DFT results

Q: What does r2SCAN shifted to the HSE06 gap give for orthorhombic ordered Cs0.75K0.25Au [Pmmm, orthorhombic]?
A: The refractive index in the long-wavelength limit is 2.53, the clamped-ion dielectric permittivity ε(∞) is 6.40, the refractive index at 589 nm is 3.07, the birefringence Δn at long wavelengths is 0.021, the 589 nm birefringence is 0.010 and the photon energy at which the direct absorption coefficient reaches 1 μm⁻¹ is 1.63 eV.

Q: What does r2SCAN+rVV10, against HSE06's band edges give for the H interstitial (H(i)) in monoclinic HgBe7Te8 [Pm, monoclinic]?
A: The E_C − E_D is 1.44 eV, the defect acceptor level above the valence band edge is 0.23 eV, the distance of the deepest charge transition level from the closer band edge is 0.23 eV and the E_f(H_i⁺, E_F = E_VBM) is 1.63 eV.

Q: What does DFT (r2SCAN) give for cubic Y4MgPd [F-43m, cubic]?
A: The C11 is 81.4 GPa, the C12 is 35.8 GPa and the C44 is 19.9 GPa.

Q: What does r2SCAN with HSE06 band edges give for the Zn self-interstitial (Zn(i)) in ZnRh2O4 spinel?
A: The (-/2-) double acceptor level above the valence band is 2.85 eV.

Q: What does r2SCAN shifted to the HSE06 gap give for orthorhombic Li2Ge4O9 [Pca21, orthorhombic]?
A: The refractive index for 589 nm light polarised parallel to the a-axis is 1.74, the refractive index for 589 nm light polarised parallel to the b-axis is 1.74 and the index of refraction for c-polarized light (589 nm) is 1.75.

Q: What does r2SCAN+rVV10 give for orthorhombic InGa3AsBi3 [Amm2, orthorhombic] (+1% biaxial strain in the (001) plane)?
A: The atomic volume is 31 Å³/atom.

Q: What does DFT (r2SCAN) give for MgZr2Co3 [P4/mmm]?
A: The DOS(E_F) is 0.38 per eV per atom.

Task: estimate the DFT (PBEsol) result for reidite (ZrSiO4) [I41/a, tetragonal] (at 15 GPa).
Answer: atomic volume 9 Å³/atom
Experimentally, ZrSiO4 (I41/a) at ambient pressure has a volume of 10.09 Å³/atom (diffraction).

Q: What does SevenNet-l3i5 (machine-learned potential) give for monoclinic Zr2NiGeSi [C2/m, monoclinic] (+1.2% biaxial strain in the (001) plane)?
A: The atomic volume is 17 Å³/atom.

Q: What does DFT (r2SCAN) give for monoclinic Cu2TiS3 [Cc, monoclinic]?
A: The EFG V_zz (Ti) is -2.01 ×10²¹ V/m², the EFG asymmetry parameter η at the Ti site is 0.68, the absolute value of the nuclear quadrupole coupling constant of titanium is 12.0 MHz and the highest zero-field quadrupole resonance frequency of the Ti nuclei is 2.45 MHz.

Task: estimate the r2SCAN+U result for Ba2CoTeO6 [C2/m].
Answer: magnetization M 0.0 μB per atom

Task: estimate the r2SCAN+rVV10 result for orthorhombic Cs5GeAs3 [Pnma, orthorhombic].
Answer: occupied As 4s band center relative to the valence band maximum -9.39 eV, electron occupation of the 4p subshell per arsenic atom 4.3 and occupied As 4p band center relative to the valence band maximum -1.14 eV

Task: estimate the DFT (PBEsol) result for NbTiSi [Fmmm].
Answer: K_0 175 GPa

Q: What does r2SCAN+rVV10 give for hexagonal In3Te [P63/mmc, hexagonal]?
A: The reflectivity at 450 nm is 69 %, the reflectivity at 550 nm is 69 %, the reflectivity at 633 nm is 69 % and the reflectivity at 650 nm is 69 %.

Q: What does r2SCAN+rVV10 give for monoclinic Ba2Ag2Te3 [C2/m, monoclinic]?
A: The C11 is 62.8 GPa, the C12 is 18.1 GPa, the C13 is 26.9 GPa, the C22 is 70.3 GPa, the C23 is 30.9 GPa and the C33 is 57.2 GPa.

Task: estimate the r2SCAN+rVV10 result for monoclinic Pt2IrO6 [C2/m, monoclinic].
Answer: energy above the ground-state hull 161 meV per atom, cohesive energy per atom 4.72 eV atom⁻¹, crystal density 10.71 g/cc, spin-orbit-corrected formation energy per atom -0.648 eV atom⁻¹ and spin-orbit-corrected cohesive energy E_coh 4.55 eV atom⁻¹